Computed values

| compound | space group | system | functional | remark | result | observed |
|---|---|---|---|---|---|---|
| Sn2AgAuBa | F222 | - | optPBE-vdW | - | DOS near E_F (about ±0.4 eV) 0.427 states/eV per atom | - |
| GaPt2SrGe | P4/nmm | - | r²SCAN | - | average volume per atom 19.7 Å3/atom | - |
| zircon-type lutetium(III) phosphate | - | - | AM05 | - | bulk elastic modulus 148 GPa | bulk modulus = 169.3 GPa (Hill average of elastic constants measured by Brillouin scattering) |
| NbCuO3F | P-1 | element: Cu | r2SCAN+U+V (U and V by linear response) | - | highest r2SCAN+U+V on-site magnetic moment 0.79 μ_B | - |
| Ti1.5V2.5O7 | P1 | random solid solution | r2SCAN+U | - | energy of mixing -42.6 meV/atom; Ω (regular solution model) -0.500 eV per shared site; net spin magnetization 0.41 μB per atom; ρ_calc 4.51 g/cm³; (V − V_Vegard)/V_Vegard 0.2 % | - |
| CdS(110) [F-43m]/GaAs(110) [F-43m] interface | - | - | r2SCAN+rVV10 | - | work of separation 1.43 J/m²; minimum distance across the interface 2.34 angstrom; dipole-induced energy shift at the interface 0.06 eV | - |
| Ac2Au3Al4Sn | P-4m2 | - | r²SCAN | - | ρλ figure of merit along the worst transport axis 41.1 ×10⁻¹⁶ Ω m² | - |
| GaScSr2S5 | Cmc2_1 | - | r²SCAN | - | average phonon frequency of the Sr atoms 112 cm⁻¹; average phonon frequency of the Sc atoms 209 cm⁻¹; average phonon frequency of the Ga atoms 179 cm⁻¹; average phonon frequency of the S atoms 230 cm⁻¹ | - |
| ZrCoNaSe3 | P2_1/m | - | r²SCAN | - | VB1–VB2 splitting in the spin channel of the VBM 0.29 eV | - |
| CrMnFeSb | F-43m | - | r²SCAN | - | logarithmic volume derivative of the magnetic moment 0.99; bulk modulus (K) 104 GPa | - |
| luzonite-type In0.75Ga0.25As | P-43m | substitutional magnesium impurity at the gallium site (MgGa) | HSE06 | - | E(-1/0) - E_VBM 0.03 eV; E_CBM - E(-1/0) 0.55 eV | - |
| Zn4AgInY6 | I4/mmm | - | PBEsol | - | softest optical mode frequency at q = 0 (negative if unstable) 38.60 cm⁻¹ | - |
| AlMn4GeC2 | P-6m2 | - | r²SCAN | - | intraband plasma frequency 2.90 eV; rms electron group velocity at E_F 2.76 ×10⁵ m/s; bulk resistivity × electron mean free path 18.9 ×10⁻¹⁶ Ω m²; plasma frequency along the direction where it is lowest 2.28 eV; largest principal value of ω_p 3.17 eV; product of resistivity and electron mean free path along the most favourable axis 16.2 ×10⁻¹⁶ Ω m² | - |
| SnGa4S7 | Pc | sulfur self-interstitial (S_i) | r2SCAN with HSE06 band edges | further charges may be stable | unpaired-electron count n_unp at a net charge of +2 0.00; unpaired-electron count n_unp at a net charge of 0 0.00; unpaired-electron count n_unp at a net charge of -1 1; unpaired-electron count n_unp at a net charge of -2 0.00 | - |
| InLiCs2Cl6 | R-3m | - | r2SCAN and r2SCAN+rVV10 | - | frequency of the highest polar LO mode 314 cm⁻¹ | - |
| β-carborundum | - | vacancy–hydrogen defect pair (v_Si–H_i) | r²SCAN | v_Si–H_i(+1) can rearrange into a lower defect; v_Si–H_i can rearrange into a lower defect; v_Si can rearrange into a lower defect | E_b (v_Si⁰ + H_i⁺¹ ⇌ (v_Si-H_i)⁺¹, positive = bound) 2.81 eV | - |
| NbW3GeSi7 | P4mm | - | PBEsol | - | DOS near E_F (about ±0.4 eV) 0.199 states/eV per atom; modulus of rigidity (Hill average) 178.4 GPa; Hill-averaged Young's modulus 419.1 GPa; elastic modulus C11 376.0 GPa; elastic modulus C12 145.1 GPa; elastic modulus C13 99.39 GPa | - |
| I4/m CsAgO(110) on P63mc GaN(11-20) | - | - | r2SCAN+rVV10 with HSE06 band edges | - | VBO (CsAgO relative to GaN) 0.64 eV; CBO (CsAgO relative to GaN) 0.18 eV | - |
| Ca3ZrSi2O9 | P21/c | - | HSE06 | - | calculated minimum direct band gap 6.46 eV; calculated energy gap including spin-orbit interaction 6.33 eV | - |
| Ni5SiP | P4/mmm | - | MACE-MPA-0 (machine-learned potential) | - | bulk elastic modulus 197 GPa | - |
| Pb2GaCu | I4/mcm | - | r²SCAN | - | average volume per atom 22.7 Å3/atom | - |
| ZnCoGeO4 | Cmcm | - | r2SCAN+U | - | energy above hull (E_hull) 66 meV/atom; ρ_calc 5.61 g/cm³ | - |
| K2ZnGe2O6 | C2221 | holes | HSE06 with spin–orbit coupling | - | Seebeck coefficient α for a doping density of 1e+18/cm³ at 600 K 742 uV/K; Seebeck coefficient α for a doping density of 1e+19/cm³ at 600 K 544 uV/K; Seebeck coefficient α for a doping density of 1e+20/cm³ at 600 K 348 uV/K; Seebeck coefficient α for a doping density of 1e+21/cm³ at 600 K 163 uV/K | - |
| dicesium sulfide (Cs2S) | Pnma | - | r2SCAN+rVV10 | - | n-type DOS effective mass 0.34 mₑ; CB effective density of states at 300 K 5.1e+18 cm⁻³; splitting between the lowest and second-lowest conduction bands 0.08 eV; hole effective mass 2.3 mₑ; m*_DOS,h 3.6 mₑ; N_V (300 K) 1.7e+20 cm⁻³ | - |
| Mg2ScTaN4 | P2/m | - | r²SCAN | has imaginary modes; without LO-TO splitting | top zone-centre optical mode 708 cm⁻¹ | - |
| titanium diphosphide (TiP2) | P4/nmm | - | r²SCAN | - | nearest-neighbour P–P distance 2.39 angstrom; shortest Ti–P bond length 2.57 angstrom | - |
| monoclinic chromic iodide | - | - | r2SCAN+U+rVV10 | - | 3d orbital population per Cr atom (occupied states) 4.7; centroid of the occupied Cr 3d PDOS (E_VBM = 0) -2.51 eV; 5p orbital population per I atom (occupied states) 5.2; centroid of the occupied I 5p PDOS (E_VBM = 0) -2.12 eV | - |
| Cu2MgBa6 | Immm | - | r²SCAN | - | DOS(E_F) 0.69 per eV per atom | - |
| double perovskite NbLuBa2O6 | - | - | r²SCAN | - | ρ_calc 7.19 g/cm³; ΔE vs. competing phases -85 meV/atom; energy of cohesion 6.60 eV/atom | - |
| AlIn6Sb7 | R3 | - | HSE06 | - | calculated E_g 0.56 eV | - |
| antiperovskite InNi3N | - | - | r²SCAN | - | zz component of the Ni electric-field-gradient tensor in its principal axis system 2.73 ×10²¹ V/m²; (V_xx − V_yy)/V_zz at the Ni site 0.00; magnitude of the Ni quadrupole coupling constant 10.7 MHz; maximum nickel nuclear quadrupole resonance (NQR) frequency 5.34 MHz; zz component of the In electric-field-gradient tensor in its principal axis system 0.00 ×10²¹ V/m²; zz component of the N electric-field-gradient tensor in its principal axis system 0.00 ×10²¹ V/m² | - |
| TaDyBa2O6 | Fm-3m | - | r²SCAN | 4f levels left out | energy above hull (E_hull) 0.0 meV/atom; ρ_calc 7.83 g/cm³; formation enthalpy with spin-orbit coupling -3.472 eV/atom | - |